| compound | space group | case | functional | remark | result | experiment |
|---|---|---|---|---|---|---|
| CdCu₂₄Sr₇O₃₂ | No. 65 | - | r²SCAN+U | - | maximum local magnetic moment 0.63 Bohr magnetons; saturation magnetisation μ_0M_s 0.00 T | - |
| PtBiSe | No. 198 | - | r2SCAN | - | average Bader volume per Bi atom 23.7 Å³; average Bader volume per Pt atom 21.9 Å³; average Bader volume per Se atom 23.2 Å³ | - |
| Sn2IF3 | Cmcm | electrons | HSE06 with spin–orbit coupling | - | Seebeck coefficient α for a doping density of 1e+18/cm³ at 600 K -656 μV/K; Seebeck coefficient α for a doping density of 1e+19/cm³ at 600 K -459 μV/K; Seebeck coefficient α for a doping density of 1e+20/cm³ at 600 K -272 μV/K; Seebeck coefficient α for a doping density of 1e+21/cm³ at 600 K -112 μV/K | - |
| CrSnP₂O₈ | No. 11 | - | r²SCAN+U | - | elastic constant C44 39.8 GPa; elastic constant C55 41.1 GPa; elastic constant C66 19.5 GPa; elastic constant C15 -2.3 GPa; elastic constant C25 -1.9 GPa; elastic constant C35 17.9 GPa | - |
| Hf₃CaB₈(112̄1) | No. 191 | - | r2SCAN | - | specific surface energy 2.8 J/m2 | - |
| PuLiO₃ | No. 62 | - | r²SCAN+U | - | energy above the convex hull 107 meV/atom; mass per unit volume 7.86 g cm⁻³ | - |
| TiSc₂C₂ | No. 15 | - | PBEsol | - | lowest Γ-point phonon frequency excluding acoustic modes (imaginary reported as negative) 139.4 cm^-1 | - |
| Bi₂TeSe₂ | No. 160 | - | r²SCAN+rVV10 | without LO-TO splitting | highest phonon wavenumber at q = 0 (without LO–TO splitting) 169 cm^-1 | Bi2TeSe2 (alloy, rhombohedral tetradymite, mixed Se/Te outer layers, R-3m): highest zone-centre phonon 165 cm⁻¹ (Raman spectroscopy) |
| BeZnSi₂N₄ | No. 82 | Si_Be defect, at the allowed chemical potentials that minimize its formation energy | r²SCAN with HSE06 band edges | further charges may be stable | defect formation enthalpy with the Fermi energy at midgap 0.64 eV | - |
| La3Sb2Te | P-3m1 | - | r²SCAN+rVV10 | - | n(La 5d) per atom summed over filled states 2.0; n(La 4f) per atom summed over filled states 0.2; La 4f-band center vs. EF (occupied states) -1.98 eV; n(Sb 5s) per atom summed over filled states 1.5; Sb 5s-band center vs. EF (occupied states) -9.14 eV; n(Sb 5p) per atom summed over filled states 3.7 | - |
| CrAl₂S₄ | No. 82 | - | r2SCAN | - | Vzz(Cr) -4.62 ×10²¹ V/m²; η of the EFG at Cr 0.00; magnitude of CQ(Cr) 16.7 MHz; highest Cr NQR frequency 8.37 MHz; Vzz(S) -6.51 ×10²¹ V/m²; η of the EFG at S 0.42 | - |
| D019 Co₃W | No. 194 | - | PET-OMat-S (machine-learned potential) | - | lowest Γ-point phonon frequency excluding acoustic modes (imaginary reported as negative) 109.1 cm^-1 | - |